Simulation summary

L12 TiCo₃ in Pm3̄m, #221, -1.2% biaxial strain parallel to (110)
functional: WC
DOS within ~0.2 eV of EF: 1.277 states/eV per atom
average electron speed at the Fermi level: 2.316 10⁵ m/s
spin polarization near EF: -51.21 %
largest atomic spin magnetic moment: 1.031 μB

Fe6 Y12 Zn1 in Im3̄, #204
functional: r²SCAN
formation energy: 0.06 eV/atom

As1 Br1 Ce1 O4 in C2/m, #12
functional: HSE06
calculated E_gap: 1.50 eV

CsZnScS3 in Cmcm
functional: r2SCAN+rVV10
per-atom electron population of the occupied Cs(5p) states: 6.0
band center ε_5p − E_VBM of occupied Cs states: -7.75 eV
per-atom electron population of the occupied Zn(3d) states: 10
band center ε_3d − E_VBM of occupied Zn states: -6.24 eV
per-atom electron population of the occupied Sc(3d) states: 1.6
per-atom electron population of the occupied S(3p) states: 5.0

CaSn2Te3 in Immm
functional: GGA-PBEsol
incompressibility: 45 GPa

Ba2B6O9(OH)4 in P21
functional: r²SCAN
per-atom electron population of the occupied O(2p) states: 5.0
band center ε_2p − E_VBM of occupied O states: -3.14 eV

rock-salt CsF in Fm-3m, on the r2SCAN structure
functional: HSE06 with spin-orbit coupling
calculated E_gap: 7.23 eV
experiment: band gap 9.9 eV (rocksalt)

MgBeC in R3m
functional: HSE06
calculated E_gap: 0.89 eV

Al2 Ba1 Ge2(101) surface in I4/mmm, #139, top layer a half-occupied layer of Ba, then Al
functional: r²SCAN
mean tensile surface stress (τ11 + τ22)/2: 0.2 N/m

B1 Ba2 F1 N2 in Pnma, #62, vacancy on the F sublattice (V_F)
functional: r2SCAN with HSE06 band edges
full width at half maximum of the emission band at room temperature for hole capture at charge 0: 0.49 eV

kesterite CZGS, N at the S position (N_S), under the most favorable growth conditions for the defect
functional: r2SCAN with HSE06 band edges
defect formation energy E^f for a mid-gap Fermi level: 2.10 eV

Ba1 Bi2 Pt1 in Cmmm, #65
functional: r2SCAN+rVV10
Fermi-level density of states g(EF) in the presence of SOC: 0.16 per eV per atom

Sc2HfP2 in P4/mbm
functional: r²SCAN
Fermi-level density of states g(EF) in the presence of SOC: 0.49 per eV per atom
cohesion energy calculated with SO coupling: 5.46 eV/atom

Ag1 Bi1 P2 Se6 in R3̄, #148
functional: vdW-DF2
volume per atom: 29.2 A^3/atom
experiment: volume 25.30 Å³/atom (293 K, diffraction)

Ba2HfTiO6 in P4mm, holes
functional: r2SCAN + spin-orbit coupling
(S²σ/τ)_max at room temperature: 13 ×10¹⁰ W/(m K² s)
(S²σ/τ)_max at T = 600 K: 30 ×10¹⁰ W/(m K² s)
(S²σ/τ)_max at T = 900 K: 53 ×10¹⁰ W/(m K² s)

F5 Fe1 In1 in C2/c, #15
functional: r2SCAN+U, with HSE06's ε∞
highest optical phonon frequency for q → 0 including the nonanalytic term: 649 cm⁻¹
birefringence in the static limit: 0.98

O10 Pu3 U2 in C2/m, #12
functional: r2SCAN+U
closest Pu–O contact distance: 2.33 Å
closest U–O contact distance: 2.34 Å

SrBr2 in R-3m
functional: r2SCAN+rVV10
calculated E_gap: 4.86 eV

YVO₄(100) covered by BaSe₃(100)
functional: r2SCAN+rVV10 with HSE06 band edges
Ev(film) - Ev(substrate): 3.37 eV
Ec(film) - Ec(substrate): 0.78 eV

Cu2 Ga2 S3 Te1 in C2, #5, electrons as charge carriers
functional: r2SCAN + spin-orbit coupling
peak thermoelectric power factor per relaxation time at 600 K for a thermopower magnitude of 100 μV/K or more: 4.1 ×10¹⁰ W/(m K² s)
peak thermoelectric power factor per relaxation time at 900 K for a thermopower magnitude of 100 μV/K or more: 9.0 ×10¹⁰ W/(m K² s)

Na2 Se2 Zn1 in Ibam, #72
functional: r²SCAN
avg. Bader charge (Na): 0.86 e
avg. Bader charge (Zn): 0.74 e
avg. Bader charge (Se): -1.23 e

MgGeAs2 in I-42d, at 0.5 GPa
functional: LDA
incompressibility: 62 GPa

CaFI on MoS2
functional: r2SCAN+rVV10
interface binding energy: 12.8 meV/Å^2
separation between the two sheets: 3.62 Å
interface dipole Δ: -0.0883 eV

KVI4 in P-1
functional: r2SCAN+U+rVV10
volume per atom: 38.0 A^3/atom